[r2SCAN] Mn₅Co₄B₃ (space group #38): density = 7.30 g/cm³, cohesive energy = 4.74 eV/atom, states at Fermi level = 0.33 per eV per atom
[r2SCAN+U] SrMn₄O₈ (space group #2): largest atomic moment = 3.40 μB, magnetisation = 1.04 T, lead of parallel spins over the best other order = 2 meV per magnetic atom
[r2SCAN+U] NaCuNiF6 (space group P42/m): volume = 12.1 Å³/atom
[PET-OMAD-S (machine-learned potential)] Ca4Te3Se (space group Pm-3m): bulk modulus = 37 GPa
[PBE] Li₂O (lithium oxide) (space group #225): shear modulus (Hill average) = 67.99 GPa, Young's modulus (Hill average) = 158.8 GPa, elastic constant C11 = 202.7 GPa, elastic constant C12 = 18.12 GPa, elastic constant C44 = 55.32 GPa; vs lab value: Young's modulus = 140 GPa (ceramic), C11 = 202 GPa (300 K, inelastic neutron scattering), C12 = 21.5 GPa (300 K, inelastic neutron scattering), C44 = 59 GPa (300 K, inelastic neutron scattering)
[LDA] MoSi2-type Hf2Cu (space group I4/mmm): volume = 17.4 Å³/atom; vs lab value: volume = 18.64 Å³/atom (diffraction)
[r2SCAN] anti-Ruddlesden-Popper Ba₄Sb₂O: volume = 36.5 Å³/atom; vs lab value: volume = 33.55 Å³/atom (diffraction)
[r2SCAN] LuMgPd₂ (space group #225): share of sunlight that a flat surface absorbs = 24 %, plasmonic quality −ε1/ε2 at 633 nm = 1.72, reflectance at 633 nm = 71 %, transmittance of daylight through a film 10 nm thick = 51 %, contrast of the reflectance between polarisations at 633 nm = 0 points, mean ε2 of the transitions between bands from 800 to 2500 nm = 13.6
[r2SCAN] NaBaYF6 (space group P-62c): volume = 13.9 Å³/atom
[r2SCAN] TlAlMo₂O₈ (thallium aluminum molybdate) (space group #164): density = 4.63 g/cm³, cohesive energy = 5.56 eV/atom
[r2SCAN] Cm₂O₂(CN₂) (space group #164): volume = 15.3 Å³/atom
[PBEsol] B2NP (space group P-4m2): hole mass (harmonic mean over directions) = 0.300 m_e, shear modulus (Hill average) = 212.3 GPa, Young's modulus (Hill average) = 490.2 GPa, elastic constant C11 = 523.3 GPa, elastic constant C12 = 52.76 GPa